Simulation summary

Within r²SCAN, Fr₂WOCl₅ in #107 is found to have a unit cell dimension a of 7.246 Å, a c-axis length of 10.78 Å, a ρ_calc of 4.830 g/cm3 and an avg. NN distance rNN of 2.537 Å. V₃FeCP₂ in #189 was studied in GGA-PBE, where its unit cell dimension a equals 9.347 Å and its c-axis length equals 3.168 Å. Ag3CuCl4 in I-42m was studied in HSE, where its unit cell dimension a equals 5.905 Å, its c-axis length equals 11.74 Å, its ρ_calc equals 4.291 g/cm3, its avg. NN distance rNN equals 2.460 Å, its minimum first-shell coordination distance d_min of Ag equals 2.618 Å and its longest Ag–X distance (X = first-shell neighbor) equals 2.628 Å. Within BEEF-vdW, NiB in #63 is found to have a unit cell dimension a of 2.966 Å, a lattice parameter b of 7.399 Å and a c-axis length of 2.983 Å. When it is measured, a = 2.93 Å (oC8, on the paper's own axes). Within r²SCAN, Ti₆HfAl in #187 ((0001) biaxial strain, ε = +1%) is found to have a unit cell dimension a of 5.969 Å, a c-axis length of 4.653 Å, a ρ_calc of 5.699 g/cm3, an avg. NN distance rNN of 2.891 Å, a minimum first-shell coordination distance d_min of Al of 2.883 Å and a longest Al–X distance (X = first-shell neighbor) of 2.984 Å. Within GGA-PBEsol, CeFe₂P₂ in #139 (remark: doubtful) is found to have a unit cell dimension a of 3.779 Å, a c-axis length of 9.929 Å, an avg. NN distance rNN of 2.348 Å and an avg. distance from Fe to its 4 NNs of 2.182 Å. orthorhombic CsSnBr₃ was studied in r²SCAN, where its unit cell dimension a equals 9.649 Å, its lattice parameter b equals 4.502 Å, its c-axis length equals 17.20 Å, its ρ_calc equals 4.368 g/cm3, its avg. NN distance rNN equals 3.018 Å and its nearest-neighbor distance averaged over Br atoms equals 2.908 Å. Within r²SCAN, ZrVGe in #139 is found to have a unit cell dimension a of 3.735 Å and a c-axis length of 14.52 Å. Experimentally, it has a = 3.754, c = 14.488 Å (powder X-ray diffraction). Within r²SCAN, CuAl₈ in #139 is found to have a unit cell dimension a of 8.387 Å, a c-axis length of 3.932 Å, a ρ_calc of 3.356 g/cm3 and an avg. NN distance rNN of 2.745 Å. AgGaS₂ in #156 was studied in r²SCAN, where its unit cell dimension a equals 3.569 Å, its c-axis length equals 6.846 Å, its ρ_calc equals 5.316 g/cm3 and its avg. NN distance rNN equals 2.444 Å. As measured, AgGaS2 (chalcopyrite, I-42d) has a density of 4.72 g/cm³ (X-ray). MgFeAlO₄ in #74 was studied in r²SCAN, where its unit cell dimension a equals 5.764 Å, its lattice parameter b equals 5.811 Å and its c-axis length equals 8.228 Å. CaRhGa₃ in #107 was studied in r²SCAN, where its unit cell dimension a equals 4.226 Å and its c-axis length equals 10.67 Å. Within r2SCAN+rVV10, Sn₂InSbSe₅ in #4 is found to have a unit cell dimension a of 4.065 Å, a lattice parameter b of 13.28 Å and a c-axis length of 9.339 Å. Within r²SCAN, BaAg₂In₂ in #67 is found to have a unit cell dimension a of 6.803 Å, a lattice parameter b of 6.843 Å and a c-axis length of 11.61 Å. OsCl4 in Cmmm was studied in HSE06+D3, where its unit cell dimension a equals 8.071 Å, its lattice parameter b equals 8.720 Å, its c-axis length equals 3.585 Å, its ρ_calc equals 4.370 g/cm3, its avg. NN distance rNN equals 2.301 Å and its minimum first-shell coordination distance d_min of Cl equals 2.252 Å. As measured, it has a = 7.929, b = 8.326, c = 3.56 Å (experimental cell quoted from Inorg. Chem. 16, on the paper's own axes). As measured, OsCl4 (cubic, P4332) has a density of 4.38 g/cm³. Within r²SCAN, Mg₄RhAg in #123 (remark: doubtful: the k-mesh, or the interpolation on it, may be too coarse) is found to have a unit cell dimension a of 3.263 Å and a c-axis length of 10.12 Å. Within r²SCAN, D023 Pd₃In is found to have a unit cell dimension a of 4.089 Å, a c-axis length of 15.36 Å, a ρ_calc of 11.23 g/cm3, an avg. NN distance rNN of 2.799 Å, a minimum first-shell coordination distance d_min of In of 2.805 Å and a longest In–X distance (X = first-shell neighbor) of 2.891 Å. Within HSE, Al₅As₃Se₃ in #25 (under 0.5 GPa pressure) is found to have a unit cell dimension a of 3.937 Å, a lattice parameter b of 11.80 Å, a c-axis length of 5.648 Å, a ρ_calc of 3.777 g/cm3, an avg. NN distance rNN of 2.395 Å and a minimum first-shell coordination distance d_min of As of 2.436 Å. Na₃Mg₂BiO₆ in #12 was studied in r²SCAN, where its unit cell dimension a equals 5.426 Å, its lattice parameter b equals 9.402 Å and its c-axis length equals 5.700 Å. Within r²SCAN, Cu₂MnGeS₄ in #121 ((001) biaxial strain, ε = +2%) is found to have a unit cell dimension a of 5.497 Å, a c-axis length of 10.19 Å, a ρ_calc of 4.131 g/cm3, an avg. NN distance rNN of 2.290 Å, a minimum first-shell coordination distance d_min of Cu of 2.302 Å and a longest Cu–X distance (X = first-shell neighbor) of 2.302 Å. Measurements on unstrained Cu2MnGeS4 (orthorhombic, Pmn21) find a density of 4.087 g/cm³ (X-ray density). Within r²SCAN, IrPd2Ge4 in P-1 is found to have a unit cell dimension a of 3.309 Å, a lattice parameter b of 6.351 Å, a c-axis length of 6.382 Å, a ρ_calc of 9.866 g/cm3, an avg. NN distance rNN of 2.505 Å and a minimum first-shell coordination distance d_min of Ge of 2.491 Å. Within r²SCAN, LiAgCu₄Ga₂S₈ in #38 (under 10 GPa pressure) is found to have a unit cell dimension a of 7.446 Å, a lattice parameter b of 7.470 Å, a c-axis length of 9.747 Å, a ρ_calc of 4.686 g/cm3, an avg. NN distance rNN of 2.205 Å and a minimum first-shell coordination distance d_min of Cu of 2.181 Å. Within r²SCAN, an Al atom occupying a Ga lattice site (Al_{Ga}) in Ba₂GaSn₆ in #225 (sublattice concentration 1/4) is found to have a unit cell dimension a of 10.36 Å, an average distance from the impurity site to the 6 nearest atoms of 2.950 Å and a relative change in volume per atom of -1.239 %. Rh₂AsBi in #14 was studied in r²SCAN, where its unit cell dimension a equals 7.765 Å, its lattice parameter b equals 6.552 Å, its c-axis length equals 5.889 Å, its ρ_calc equals 10.97 g/cm3, its avg. NN distance rNN equals 2.505 Å and its angle β between the conventional lattice vectors a and c equals 98.20 deg. Within SCAN, TlInP₂Se₆ in #2 is found to have a unit cell dimension a of 6.516 Å, a lattice parameter b of 7.781 Å, a c-axis length of 12.217 Å, an α of 101.22 deg, a β of 93.57 deg and a lattice angle γ of 112.21 deg. La₂CoPdC in #123 was studied in r²SCAN, where its unit cell dimension a equals 5.317 Å and its c-axis length equals 3.599 Å. Within r²SCAN, Au₆InGe in #69 is found to have a unit cell dimension a of 7.208 Å, a lattice parameter b of 7.283 Å, a c-axis length of 11.25 Å, a ρ_calc of 15.40 g/cm3 and an avg. NN distance rNN of 2.801 Å. C₅H₈N₄O₄ in #9 was studied in r2SCAN+D3(BJ), where its unit cell dimension a equals 15.99 Å, its lattice parameter b equals 4.939 Å, its c-axis length equals 10.20 Å, its ρ_calc equals 1.650 g/cm3, its avg. NN distance rNN equals 1.114 Å and its angle β between the conventional lattice vectors a and c equals 109.9 deg. When it is measured, a = 16.047, b = 5.028, c = 10.388 Å (single crystal, 100 K, single-crystal X-ray diffraction, on the paper's own axes).